Computed values

Q: What does r²SCAN+rVV10 give for ThSbTe in P4/nmm?
A: The K$_{0}$ is 76 GPa.

Task: estimate the r2SCAN meta-GGA result for LaRhSb in Pnma.
Answer: K$_{0}$ 98 GPa

Task: estimate the PET-OMat-S (machine-learned potential) result for LiScPdGe in P4$_{2}$22.
Answer: K$_{0}$ 82 GPa

Task: estimate the DFT (PBEsol) result for Hf$_{4}$AuSnN$_{2}$ in P-6m2.
Answer: K$_{0}$ 178 GPa

Q: What does r²SCAN+rVV10 give for La$_{4}$AsTe$_{3}$ in R-3m?
A: The K$_{0}$ is 62 GPa.

Task: estimate the r2SCAN meta-GGA result for Hf$_{2}$Bi in C2/m.
Answer: K$_{0}$ 103 GPa

Q: What does DFT (PBEsol) give for ordered InP$_{0.25}$Sb$_{0.75}$ in Amm2?
A: The K$_{0}$ is 47 GPa.

Q: What does PET-OMat-S (machine-learned potential) give for LiYSSe in R3m?
A: The K$_{0}$ is 43 GPa.

Task: estimate the rVV10 result for VB2F8 in C2/m.
Answer: K$_{0}$ 18 GPa

Task: estimate the r2SCAN meta-GGA result for Ba3Nb4O12 in Im-3m.
Answer: K$_{0}$ 192 GPa

Q: What does r2SCAN meta-GGA give for Y$_{6}$Cu$_{2}$Al in Immm?
A: The K$_{0}$ is 56 GPa.

Q: What does r2SCAN meta-GGA give for Mg$_{4}$Ag$_{2}$In$_{3}$ in P-1?
A: The K$_{0}$ is 55 GPa.

Q: What does r²SCAN+U give for Y$_{2}$MnFeO$_{6}$ in P2$_{1}$/c?
A: The K$_{0}$ is 179 GPa.

Task: estimate the r²SCAN+rVV10 result for Ca3SbAs in Pmmn.
Answer: K$_{0}$ 43 GPa

Q: What does EAM (force field) give for Fe$_{2}$Pd$_{3}$Cu in P4/mmm?
A: The K$_{0}$ is 168 GPa.

Q: What does MACE-MPA-0 (machine-learned potential) give for Ga2Sc3N5 in R3m?
A: The K$_{0}$ is 119 GPa.

Task: estimate the DFT (PBEsol) result for Y$_{2}$LuSc$_{3}$Pd$_{6}$ in Immm.
Answer: K$_{0}$ 112 GPa

Q: What does rev-vdW-DF2, Reuss's bound, as under hydrostatic pressure give for bismuthinite (bismuth trisulfide)?
A: The K$_{0}$ is 35 GPa.
Experimentally, it has a bulk modulus of 38.9 GPa (powder, pressure-volume equation of state).

Task: estimate the PET-OMAD-S (machine-learned potential) result for Ga$_{3}$BP$_{4}$ in Cm.
Answer: K$_{0}$ 93 GPa

Task: estimate the r2SCAN meta-GGA result for Y$_{2}$Ir$_{4}$CuGa$_{3}$ in P-4m2.
Answer: K$_{0}$ 158 GPa

Task: estimate the r2SCAN meta-GGA result for RhIr2 in I4/mmm.
Answer: K$_{0}$ 345 GPa

Q: What does r2SCAN meta-GGA give for Ca$_{2}$Rh$_{4}$ZnSb$_{3}$ in P-4m2?
A: The K$_{0}$ is 112 GPa.

Q: What does r²SCAN+rVV10 give for MgBeTe$_{2}$ in I-42d?
A: The K$_{0}$ is 48 GPa.

Q: What does r2SCAN meta-GGA give for YZrGe$_{2}$ in Pmn2$_{1}$?
A: The K$_{0}$ is 104 GPa.

Task: estimate the PET-MAD-S 1.6 (machine-learned potential) result for Ta$_{2}$VMo$_{5}$ in I4/mmm.
Answer: K$_{0}$ 176 GPa

Q: What does DFT (PBEsol) give for Hf5Zn2Al in I4/mmm?
A: The K$_{0}$ is 117 GPa.

Task: estimate the r²SCAN+U result for Bi2FeTa3O12 in Pc.
Answer: K$_{0}$ 139 GPa

Task: estimate the r2SCAN meta-GGA result for YCo$_{2}$Al$_{2}$B in P4/mmm.
Answer: K$_{0}$ 136 GPa

Task: estimate the r2SCAN meta-GGA result for CaYO$_{2}$(O$_{2}$) in Cm.
Answer: K$_{0}$ 86 GPa

Task: estimate the r2SCAN meta-GGA result for PtAg$_{8}$ in I4/mmm.
Answer: K$_{0}$ 117 GPa

Task: estimate the r2SCAN meta-GGA result for Sr$_{5}$Mg$_{4}$ in C2/m.
Answer: K$_{0}$ 16 GPa

Task: estimate the r2SCAN meta-GGA result for Cu$_{5}$Sn in C2.
Answer: K$_{0}$ 138 GPa